r2SCAN meta-GGA run on orthorhombic dichromium boride finished: max. atomic moment = 1.15 μB, magnetization = 0.00 T, absolute DOS spin polarization at EF = 0.00 %, energy gain of the FM state over the most stable alternative spin configuration = -11 meV per magnetic atom
r2SCAN meta-GGA run on Mn4TiHf (No. 160) finished: max. atomic moment = 2.84 μB, magnetization = 0.52 T, absolute DOS spin polarization at EF = 38 %
r2SCAN meta-GGA run on Al3RhFe2 (No. 12) finished: max. atomic moment = 2.27 μB, magnetization = 0.00 T, absolute DOS spin polarization at EF = 0.00 %, energy gain of the FM state over the most stable alternative spin configuration = -152 meV per magnetic atom
r2SCAN+rVV10 run on Mn4SiTe2 (I4/mmm) finished: max. atomic moment = 3.95 μB, magnetization = 0.00 T
r2SCAN meta-GGA run on Fe3O5 (No. 63) finished: max. atomic moment = 3.68 μB, magnetization = 0.00 T, energy gain of the FM state over the most stable alternative spin configuration = -253 meV per magnetic atom
r2SCAN meta-GGA run on AlFe2Tm6 (No. 71) (remark: 4f moments left out) finished: max. atomic moment = 2.29 μB, magnetization = 0.14 T, absolute DOS spin polarization at EF = 10 %, energy gain of the FM state over the most stable alternative spin configuration = 4 meV per magnetic atom
r2SCAN meta-GGA run on Co5Mn2Ca (No. 129) (remark: the magnetic order is undecided) finished: max. atomic moment = 3.24 μB, magnetization = 1.38 T, absolute DOS spin polarization at EF = 25 %, energy gain of the FM state over the most stable alternative spin configuration = 1 meV per magnetic atom
r2SCAN+rVV10 run on La2TiWS6 (P-1) finished: max. atomic moment = 0.31 μB, magnetization = 0.00 T, absolute DOS spin polarization at EF = 0.00 %, energy gain of the FM state over the most stable alternative spin configuration = -8 meV per magnetic atom
r2SCAN meta-GGA run on Mn2TiZrGe2 (No. 38) finished: max. atomic moment = 3.45 μB, magnetization = 0.65 T, absolute DOS spin polarization at EF = 4 %, energy gain of the FM state over the most stable alternative spin configuration = 111 meV per magnetic atom
r2SCAN+U run on RuCoO3 (No. 12) finished: max. atomic moment = 2.44 μB, magnetization = 0.00 T, absolute DOS spin polarization at EF = 0.00 %, energy gain of the FM state over the most stable alternative spin configuration = -26 meV per magnetic atom
r2SCAN meta-GGA run on MnV11N6H2 (Pm) finished: max. atomic moment = 2.85 μB, magnetization = 0.20 T, absolute DOS spin polarization at EF = 4 %, energy gain of the FM state over the most stable alternative spin configuration = 4 meV per magnetic atom
r2SCAN+rVV10 run on Mn3AsPo2 (I4/mmm) finished: max. atomic moment = 4.27 μB, magnetization = 0.00 T, energy gain of the FM state over the most stable alternative spin configuration = -321 meV per magnetic atom
r2SCAN meta-GGA run on CuWMoO7 (P-1) finished: max. atomic moment = 0.63 μB, magnetization = 0.00 T, energy gain of the FM state over the most stable alternative spin configuration = -17 meV per magnetic atom
r2SCAN+U run on cubic nickel rhodite finished: max. atomic moment = 1.63 μB, magnetization = 0.00 T, energy gain of the FM state over the most stable alternative spin configuration = -5 meV per magnetic atom
r2SCAN meta-GGA run on lithiated spinel TiLiO2 finished: max. atomic moment = 0.51 μB, magnetization = 0.00 T, absolute DOS spin polarization at EF = 0.00 %, energy gain of the FM state over the most stable alternative spin configuration = -8 meV per magnetic atom
HSE06 hybrid DFT run on CsCoF6 (R-3m) finished: max. atomic moment = 1.66 μB, magnetization = 0.00 T, energy gain of the FM state over the most stable alternative spin configuration = 0.0 meV per magnetic atom
r2SCAN+rVV10 run on Th3RhTe2 (No. 123) (remark: the magnetic order is undecided) finished: max. atomic moment = 0.23 μB, magnetization = 0.09 T, absolute DOS spin polarization at EF = 16 %, energy gain of the FM state over the most stable alternative spin configuration = 1 meV per magnetic atom
r2SCAN meta-GGA run on Pd4Cr (No. 87) finished: max. atomic moment = 3.30 μB, magnetization = 0.00 T, absolute DOS spin polarization at EF = 0.00 %, energy gain of the FM state over the most stable alternative spin configuration = -86 meV per magnetic atom
r2SCAN+rVV10 run on CuPtSe2 (Immm) (remark: the magnetic order is undecided) finished: max. atomic moment = 0.05 μB, magnetization = 0.02 T, absolute DOS spin polarization at EF = 15 %, energy gain of the FM state over the most stable alternative spin configuration = 0.0 meV per magnetic atom
r2SCAN+rVV10 run on Hf3O7 (C2/m) (remark: the magnetic order is undecided) finished: max. atomic moment = 0.56 μB, magnetization = 0.03 T
r2SCAN meta-GGA run on FeNi2Al3 (P-3m1) finished: max. atomic moment = 1.56 μB, magnetization = 0.00 T, absolute DOS spin polarization at EF = 0.00 %, energy gain of the FM state over the most stable alternative spin configuration = -14 meV per magnetic atom
r2SCANh run on NaSr3Zr4As8O32 (No. 1) (remark: the magnetic order is undecided) finished: max. atomic moment = 0.44 μB, magnetization = 0.02 T
r2SCAN meta-GGA run on Fe5Mn5Si6 (No. 38) finished: max. atomic moment = 3.23 μB, magnetization = 1.48 T, absolute DOS spin polarization at EF = 45 %, energy gain of the FM state over the most stable alternative spin configuration = 20 meV per magnetic atom
r2SCAN+U run on SrMn(CO3)2 (R-3c) finished: max. atomic moment = 4.29 μB, magnetization = 0.00 T, energy gain of the FM state over the most stable alternative spin configuration = -4 meV per magnetic atom
r2SCAN meta-GGA run on BaRuI6 (Pmma) (remark: the magnetic order is undecided) finished: max. atomic moment = 0.79 μB, magnetization = 0.02 T, absolute DOS spin polarization at EF = 60 %, energy gain of the FM state over the most stable alternative spin configuration = 1 meV per magnetic atom
r2SCAN+U run on V3Na2O7 (No. 147) (remark: the magnetic order is undecided) finished: max. atomic moment = 0.73 μB, magnetization = 0.22 T
r2SCAN meta-GGA run on TcNd3O7 (No. 38) (remark: 4f moments left out) finished: max. atomic moment = 0.99 μB, magnetization = 0.00 T, energy gain of the FM state over the most stable alternative spin configuration = -24 meV per magnetic atom
r2SCAN+rVV10 run on Cu(OH)Br (P-1) finished: max. atomic moment = 0.61 μB, magnetization = 0.00 T, energy gain of the FM state over the most stable alternative spin configuration = -12 meV per magnetic atom
r2SCAN meta-GGA run on Pd8Rh9Mn4Mg12Ca2 (No. 164) finished: max. atomic moment = 3.92 μB, magnetization = 0.00 T, absolute DOS spin polarization at EF = 0.00 %, energy gain of the FM state over the most stable alternative spin configuration = -33 meV per magnetic atom
r2SCAN meta-GGA run on YTh5N4 (P-3m1) finished: max. atomic moment = 0.24 μB, magnetization = 0.00 T, absolute DOS spin polarization at EF = 0.00 %, energy gain of the FM state over the most stable alternative spin configuration = -26 meV per magnetic atom
r2SCAN meta-GGA run on Fe5SiB2 (I4/mcm) finished: max. atomic moment = 2.57 μB, magnetization = 1.66 T, absolute DOS spin polarization at EF = 38 %, energy gain of the FM state over the most stable alternative spin configuration = 32 meV per magnetic atom; vs expt.: saturation moment per atom = 1.133 μB (tetragonal Cr5B3 type, ceramic, 5 K, SQUID magnetometry)
r2SCAN+U run on Ti2Mn3Li3O10 (No. 2) finished: max. atomic moment = 3.36 μB, magnetization = 0.00 T, energy gain of the FM state over the most stable alternative spin configuration = -13 meV per magnetic atom